Computed values

vdW-DF3-opt2 predicts that delta-tungsten mononitride has a N(E) within ~0.2 eV of EF of 0.509 states/eV per atom and an average vF of 7.158 10⁵ m/s. r2SCAN+rVV10 with HSE06 band edges gives monolayer MoS2 on Ta2Se (remark: this method failed a lab check: a barrier's change between two contacts, against spectra) a Schottky barrier Φn of 0.167 eV and a Schottky barrier Φp of 1.91 eV. DFT-r2SCAN predicts that Mg2In3Ga2 (P-1) has a cell volume per atom of 22.5 Å³/atom. DFT-r2SCAN predicts that SrAu₅Si₂Bi (P4/mmm, tetragonal) has a ρλ along the worst axis of 25.1 ×10⁻¹⁶ Ω m². DFT-r2SCAN predicts that the 121Sb Mössbauer spectrum of Hf3Ni4Sb4 (I-42m) has a ⟨δ⟩ relative to InSb of 2.37 mm/s. DFT-r2SCAN predicts that FrLaF4 (Pnma) (at 300 K) has an a-axis lattice thermal conductivity of a single 100 nm grain of 1.1 W/m-K, a b-axis κph within one 100 nm crystallite of 2.1 W/m-K and an intragrain lattice thermal conductivity along c for a grain size of 100 nm of 0.73 W/m-K. PET-OMat-S (machine-learned potential) gives monoclinic copper germanium sulfide (Cc, monoclinic) (+1.5% (001) biaxial strain) a lowest ω_opt(Γ) (< 0 if imaginary) of 59.47 cm-1. r2SCAN+U+rVV10 predicts that InCrI6 (C2) has an unsigned quadrupole coupling constant (QCC) of Cr of 1.13 MHz and a highest ν_NQR(Cr) of 0.573 MHz. r2SCAN+rVV10 gives USn₄Se₇ (Cm, monoclinic) an enthalpy of formation of -0.68 eV atom⁻¹. HSE06+SOC gives electron carriers in antimony selenide (Sb₂Se₃) (P2₁/m, monoclinic) a maximum power factor per unit relaxation time (PF/τ) for Seebeck magnitudes ≥ 100 μV/K at 300 K of 1.9 ×10¹⁰ W/(m K² s) and a maximum power factor per unit relaxation time (PF/τ) for Seebeck magnitudes ≥ 100 μV/K at 600 K of 19 ×10¹⁰ W/(m K² s). r2SCAN+rVV10 predicts that SrGeP (P4/nmm, tetragonal) has a spectral width of the hyperbolic regime of 0.70 eV and an average interband ε₂ between 800 and 2500 nm of 1.1. r2SCAN+rVV10 with HSE06 band edges predicts that Zr vacancy in 1T-ZrS2 (P-3m1) (remark: further charges may be stable) has a zero-phonon energy for electron capture at a centre of charge -1 of 0.95 eV, a lattice relaxation energy for electron capture by the -1 charge state of 0.30 eV, an average phonon energy ⟨ħω⟩ for electron trapping at a defect of charge -1 of 29 meV, a lower limit of the Huang-Rhys parameter for electron capture at q = -1 of 10.3, a classical barrier for nonradiative electron capture in the -1 charge state of 0.35 eV and a PL peak position for radiative electron capture by the -1 charge state of 0.65 eV. r2SCAN and r2SCAN+rVV10 predicts that BaAu₂SnSe₄ (I222, orthorhombic) has an optical dielectric constant of 7.44, an ionic part of the relative permittivity of 5.38, a RI of 2.73, a birefringence Δn of 0.434, an electronic zero-frequency reflectivity R(0) of 0.215 and an αe of 37.5 Å³ per formula unit. DFT-r2SCAN gives the (111) surface of Gd5Y3O12 (I212121) an E_surf of 1.03 J/m2. DFT-r2SCAN predicts that potassium trithionate (K₂S₃O₆) (Pnma, orthorhombic) has a B/G ratio of 2.16, a longitudinal elastic wave velocity (vl) of 3.60 km/s, a shear wave velocity of 1.93 km/s, an average elastic wave velocity vm of 2.15 km/s, a Debye characteristic temperature of 247 K and a minimum lattice thermal conductivity κ_min of 0.62 W/m-K. r2SCAN shifted to the HSE06 gap predicts that Cs₂ZrGe₂O₇ (C2/c, monoclinic) has a long-wavelength refractive index of 1.80, an optical dielectric constant of 3.22, a RI at 589 nm of 1.82, a long-wavelength birefringence of 0.063, a birefringence at 589 nm of 0.068 and an Abbe number (νd) of 47. DFT-r2SCAN gives Sc₂₇GeN₂₄ (P4/mmm, tetragonal) a B0 of 184 GPa. DFT-HSE06 predicts that PbMn₃(CO₃)₄ (R32, rhombohedral) has a magnitude of the largest Mn magnetic moment within atomic spheres of 4.26 μ_B. DFT-r2SCAN gives LiCdPO₄ (Pna2₁, orthorhombic) (remark: signs depend on the cell's orientation) an e15 coefficient of -0.02 C/m², an e24 coefficient of -0.17 C/m², an e31 coefficient of -0.11 C/m², an e32 coefficient of -0.98 C/m² and an e33 coefficient of -0.30 C/m². DFT (LDA) predicts that CsHTe (P21/m) (remark: doubtful: it includes the strain energy of another functional's geometry) has an enthalpy of formation of -0.64 eV atom⁻¹. r2SCAN+rVV10 gives AuAg2Sn (I-4m2) a N(E) within ~0.2 eV of EF of 0.215 states/eV per atom and an average vF of 10.39 10⁵ m/s. DFT-r2SCAN gives BaCa(CO3)2 (P321) a cell volume per atom of 13.3 Å³/atom. Measurements on it find a volume of 13.41 Å³/atom (diffraction). r2SCAN with HSE06 band edges gives a V_Sr center in Sr₂Sc₂(B₂O₅)(BO₃)₂ (P1̄, triclinic) (under the most favorable growth conditions for the defect) (remark: further charges may be stable) a midgap formation energy of 0.42 eV. DFT-r2SCAN gives praseodymium indate (PrInO₃) (Pnma, orthorhombic) a stiffness coefficient c44 of 61.9 GPa, a stiffness coefficient c55 of 63.1 GPa and a stiffness coefficient c66 of 83.1 GPa.